Computed values

Crystal  Space group  Case  Theory  Remark  Result  observed
NaEuAsS<sub>4</sub>  Ama2, no. 40  at 300 K  DFT-r2SCAN  -  frequency below which heat is carried (50%) 27 cm-1; frequency below which heat is carried (90%) 88 cm-1  -
Li<sub>10</sub>N<sub>3</sub>I  P-6m2, no. 187  -  DFT-r2SCAN  -  r2SCAN gap without the coupling 1.91 eV  -
barium tungsten selenide (BaWSe<sub>4</sub>)  I4<sub>1</sub>/amd, no. 141  -  DFT-r2SCAN  -  lowest optical phonon at the zone centre (negative if imaginary) -25.71 cm⁻¹  -
In<sub>2</sub>SiS<sub>3</sub>  P-1, no. 2  -  DFT-HSE06  -  calculated least direct gap 1.11 eV; calculated band gap with spin-orbit coupling 1.02 eV  -
B2CeCo3  P6/mmm  -  vdW-DF3-opt2  -  lattice constant a 5.007 Å; lattice constant c 3.000 Å  a = 5.057 Å (298 K)
silver scandium aluminum oxide (Ag<sub>2</sub>ScAlO<sub>4</sub>)  P-3m1, no. 164  at 600 K  DFT-r2SCAN  -  lattice thermal conductivity 8.6 W/(m K); isotopically pure lattice thermal conductivity 8.6 W/(m K); lattice thermal conductivity in 100 nm grains 6.8 W/(m K); lattice thermal diffusivity 2.8 mm²/s; isochoric heat capacity 3.12 MJ/(m³ K); heat capacity weighted anharmonic linewidth percent of frequency 4.3  -
BaYCuS3  Cmcm  holes  HSE06+SOC  -  highest power factor over relaxation time (300 K) 9.1 ×10¹⁰ W/(m K² s); highest power factor over relaxation time (600 K) 24 ×10¹⁰ W/(m K² s); highest power factor over relaxation time (900 K) 36 ×10¹⁰ W/(m K² s)  -
WFe5Ir6  Immm  -  DFT-r2SCAN  -  field gradient Vzz (W) 4.96 ×10²¹ V/m²  -
potassium hexabromotellurate (K<sub>2</sub>TeBr<sub>6</sub>)  P2<sub>1</sub>/c, no. 14  Cl atom occupying a Br lattice site (ClBr) (site 1 of 3), 8.33% Cl  DFT-PBEsol  -  calculated widest gap near the Fermi level 2.218 eV; calculated gap between filled and empty levels 2.218 eV  undoped K2TeBr6 (P21/c): optical gap 2.17 eV (optical)
Pd<sub>2</sub>V<sub>3</sub>TeS<sub>6</sub>  P-62m, no. 189  -  DFT-r2SCAN  -  plasma frequency 2.23 eV; rms Fermi velocity 2.52 ×10⁵ m/s; resistivity times mean free path 26.8 ×10⁻¹⁶ Ω m²; lowest plasma frequency 1.34 eV; highest plasma frequency 2.56 eV; resistivity times mean free path along best axis 21.0 ×10⁻¹⁶ Ω m²  -
lead indium neptunium chloride (Pb<sub>2</sub>InNpCl<sub>8</sub>)  P2/m, no. 10  -  r2SCAN+U  -  formation energy -1.61 eV per atom  -
strontium magnesium germanide (SrMgGe)  Pnma, no. 62  La atom occupying a Sr lattice site (LaSr), in the growth that favours it most  r2SCAN with HSE06 band edges  further charges may be stable  formation energy with Fermi level in mid gap 0.11 eV  -
ordered Hg<sub>0.25</sub>Zn<sub>0.75</sub>O  P-4m2, no. 115  -  DFT-r2SCAN  -  lowest optical phonon at the zone centre (negative if imaginary) -30.27 cm⁻¹  -
Zr<sub>4</sub>CN  Cmmm, no. 65  +1% biaxial strain in the (010) plane  TPSS  -  density of states within about 0.2 eV of the Fermi level 0.616 states/eV per atom; energy relative to the unstrained cell 3.452 meV/atom; mean in-plane stress, positive in tension 3.447 GPa  -
AgAlSeS  Cc, no. 9  Mg atom occupying an Al lattice site (MgAl)  r2SCAN with HSE06 band edges  -  unpaired electrons (charge 0) 1; unpaired electrons (charge -1) 0.00  -
B2 YZn  Pm-3m  -  DFT-r2SCAN  -  rms displacement along one axis at 298 K (Y) 0.098 Å; rms displacement along one axis at 298 K (Zn) 0.119 Å  -